CaFe2P2 (I4/mmm): calculated and measured properties

Lattice constant c. Calculations give 9.95 Å with r²SCAN, 9.642 Å with PBEsol and 9.925 Å with PBE. Experiment gives 9.985 Å.

Lattice constant a. Calculations give 3.829 Å with PBE, 3.797 Å with r²SCAN and 3.793 Å with PBEsol. In the lab it is 3.855 Å.

Volume. Calculations give 16.03 Å³/atom with r²SCAN, 15.67 Å³/atom with r2SCAN+rVV10, 14.34 Å³/atom with PET-MAD-S 1.6 (machine-learned potential), 13.84 Å³/atom with PBEsol, 14.55 Å³/atom with PBE, 14.45 Å³/atom with PET-OMat-S (machine-learned potential) and 14.78 Å³/atom with MACE-MPA-0 (machine-learned potential). In the lab it is 14.84 Å³/atom (diffraction).